formula	space group	observed	method	result
BiSe2 (bismuth diselenide)	C2/m	-	r2SCAN+rVV10 shifted to the HSE06 gap	refractive index at 589 nm at 8° to the c axis 3.98; refractive index along the b axis at 589 nm 4.76; refractive index (589 nm, nearly ⊥ bc plane) 5.06
Ir2Pt	Immm	-	r2SCAN	mean Bader basin volume V_Bader of Ir 14.5 Å^3; mean Bader basin volume V_Bader of Pt 14.7 Å^3
HgTe	P42/mnm	HgTe (F-43m): volume 33.85 Å³/atom (diffraction)	PET-MAD-S 1.6+D3(BJ) (machine-learned potential)	cell volume per atom 37 Å^3/atom
intermetallic Nb14WPd	Cmmm	-	r2SCAN	mean Bader charge on niobium atoms 0.16 e; mean Bader charge on tungsten atoms -0.89 e; mean Bader charge on palladium atoms -1.30 e
intermetallic MgHfPt6	P4/mmm	-	r2SCAN	cell volume per atom 16 Å^3/atom
ScGe2 (scandium digermanide)	I41/amd	-	r2SCAN	mean Bader basin volume V_Bader of Sc 11.2 Å^3; mean Bader basin volume V_Bader of Ge 22.0 Å^3
FeTaO4 (iron(III) tantalate)	I41md	-	r2SCAN+U with spin-orbit coupling	canting angle 0.00 °; weak moment m_WFM per magnetic atom 0.000 μB
6R-TaSe2	R3m	-	r2SCAN+rVV10	E_f -0.9 eV per atom